compound & space group & system & theory & remark & result & measured \\
\hline
tetragonal TlGe$_{2}$IBr$_{4}$ & I4/mcm & - & r2SCAN meta-GGA & - & lightest principal electron mass 0.18 mₑ; m*$_{e}$ along the heaviest axis 29.53 mₑ; electron DOS mass 0.72 mₑ; energy separation to the next conduction band at the CBM 0.85 eV; minimum energy separation to the next conduction band for states near the CBM 0.81 eV; effective hole mass m$_{h}$* along the direction of smallest mass 1.98 mₑ & - \\
orthorhombic ordered Hg$_{0.5}$Cd$_{0.5}$S & Ibam & - & r2SCAN, of the electrons alone, at long wavelengths & - & birefringence magnitude 0.475; refractive index (RI) 2.512 & - \\
orthorhombic KVCl$_{3}$ & Pnma & - & r2SCAN+rVV10 & - & total magnetic moment per atom 0.0 μB per atom & - \\
orthorhombic PdBi & Cmcm & - & r2SCAN meta-GGA & - & total magnetic moment per atom 0.0 μB per atom & - \\
Cu(OH)F & P21 & - & r2SCAN meta-GGA & - & computed E$_{g}$^dir 1.44 eV & - \\
tetragonal CuBr$_{2}$ & I$\bar{4}$2d & - & r2SCAN+rVV10 & - & ρ$_{calc}$ 4.60 g cm⁻³; E$_{coh}$ 2.68 eV/atom & CuBr2 (C2/m): density 4.72 g/cm³ (298 K), cohesive energy 2.27 eV per atom (heats of formation) \\
LiPbI3 & P3m1 & - & HSE06 hybrid DFT & - & computed E$_{g}$^dir 2.75 eV & - \\
orthorhombic Hf$_{2}$TaTiO$_{8}$ & Pmm2 & - & SevenNet-l3i5 (machine-learned potential) & - & lowest ω$_{opt}$(Γ) (< 0 if imaginary) -137.8 1/cm & - \\
hexagonal LaCl$_{3}$ & P6$_{3}$/m & - & r2SCAN, of the electrons alone, at long wavelengths & - & birefringence magnitude 0.077; refractive index (RI) 1.900 & refractive index 1.9 (hexagonal) \\
monoclinic Sb$_{2}$AsS$_{2}$ & C2/m & - & optB86b-vdW & - & average volume per atom 24 Å³ per atom & volume 24.04 Å³/atom (diffraction) \\
rhombohedral BaPbZr$_{2}$O$_{6}$ & R3 & - & HSE06 hybrid DFT & without LO-TO splitting & top zone-centre optical mode 806 1/cm & - \\
LaNiGe & P4/nmm & (001) surface, no spin & r2SCAN+rVV10 & - & E$_{surf}$ 0.6 J m-2 & - \\
SrCuScSe3 & Cmcm & - & HSE06 hybrid DFT & - & computed band gap E$_{g}$ 1.6 eV & - \\
monoclinic LiPb$_{2}$InS$_{4}$ & C2/m & - & r2SCAN+rVV10 & - & computed E$_{g}$^dir 1.40 eV & - \\
hexagonal RaLaAgCl$_{6}$ & P$\bar{6}$ & - & r2SCAN+rVV10 & - & lowest optical phonon frequency 14 1/cm; highest vibrational frequency 233 1/cm & - \\
ZnGaSbTe & Cm & - & r2SCAN+rVV10 & - & average volume per atom 28 Å³ per atom & - \\
Mg4Ag4SbAs3 & P-43m & - & PET-OMAD-S (machine-learned potential) & doubtful: the cell and its end members may not have kept one structure & ΔH$_{mix}$ relative to MgAgSb (F$\bar{4}$3m) and MgAgAs (F$\bar{4}$3m) 7.520 meV/atom & - \\
InB2AsBi2 & Cm & - & r2SCAN meta-GGA & - & DOS near E$_{F}$ (about ±0.2 eV) 0.325 states/eV per atom & - \\
trigonal RuAl & P3m1 & keeping the AgAl lattice & DFT (PBEsol) & - & DOS near E$_{F}$ (about ±0.2 eV) 0.713 states/eV per atom; ⟨v$_{F}$⟩ 3.010 10⁵ m/s; free-carrier plasma energy averaged over all directions 3.579 eV; unscreened plasma energy in the basal plane 3.933 eV; ħω_p,c 2.738 eV; orientation-averaged ρλ product 14.12 10⁻¹⁶ Ω m² & - \\
tetragonal Tl$_{2}$HgSnSe$_{4}$ & I$\bar{4}$2m & - & HSE06 with spin-orbit coupling & - & HSE06 spin-splitting energy ΔE at the CBM 0.000 meV; HSE06 band gap including spin-orbit coupling 0.93 eV; HSE06 spin splitting at the valence band maximum 0.000 meV; Rashba spin-orbit coupling parameter at the bottom of the conduction band in HSE06 0.05 eV Å; HSE06 valence-band-edge Rashba constant 0.00 eV Å; E$_{g}$^dir − E$_{g}$ (HSE06+SOC) 0.00 eV & band gap 1.26 eV \\
tetragonal SiO$_{2}$ & I4$_{1}$/amd & - & DFT (PBEsol) & - & formation enthalpy -2.8 eV/atom & SiO2 (P3121): formation enthalpy -910.9 kJ/mol (298 K, Kubaschewski thermochemical tables) \\
monoclinic In$_{3}$Al$_{3}$SbP$_{5}$ & Cm & - & HSE06 hybrid DFT & - & computed band gap E$_{g}$ 2.1 eV & - \\
tetragonal NiAgAl & I4mm & - & PET-OMat-S (machine-learned potential) & - & lowest ω$_{opt}$(Γ) (< 0 if imaginary) 125.7 1/cm & - \\
tetragonal Ni$_{5}$GaAs & P4/mmm & - & DFT (PBEsol) & - & product λ⟨ω²⟩ of EPC constant and mean square phonon frequency 31 meV²; ω$_{ln}$ 16.7 meV & - \\
Cu2Hg3Cl8 & R-3m & - & r2SCAN+rVV10 & - & computed band gap E$_{g}$ 0.7 eV & - \\
gamma-TiAl & P4/mmm & - & r2SCAN meta-GGA & - & planar-surface α$_{s}$ 43 %; plasmonic FOM (−Re ε/Im ε) at 633 nm 0.00; reflectance (633 nm) 51 %; visible light transmission (VLT) at 10 nm film thickness 26 %; polarised reflectance contrast ΔR at 633 nm 1 points; middle principal plasma frequency normalised by the highest 1 & - \\
scheelite-type RbTcO4 & I41/a & F on O's site & the study of a defect in HSE06 (on r2SCAN's structures) & - & deepest defect level from the nearest band edge (HSE06) 2.02 eV; impurity donor depth below the bottom of the conduction band with the HSE06 hybrid functional 2.02 eV & - \\
Mg2PdIn2 & I4/mmm & - & r2SCAN+rVV10, for the best-conducting or the mean polarisation & - & ħω_p of the lowest plasmon (most conductive polarisation or polarisation average) 11.96 eV & - \\
PbSO3 & P21/m & (010) surface, 5.4 Å film & LAK & doubtful: it includes the strain energy of another functional's geometry & E$_{surf}$ 0.4 J m-2 & - \\
cubic YB$_{6}$ & Pm$\bar{3}$m & external pressure of 2.5 GPa & r2SCAN meta-GGA & - & average volume per atom 10 Å³ per atom & - \\
cubic Th$_{3}$Pd$_{3}$Sb$_{4}$ & I$\bar{4}$3d & - & r2SCAN meta-GGA & - & total magnetic moment per atom 0.0 μB per atom & - \\
orthorhombic NaLiZnCl$_{4}$ & Pna2$_{1}$ & - & r2SCAN+rVV10 & - & formation enthalpy -1.8 eV/atom & - \\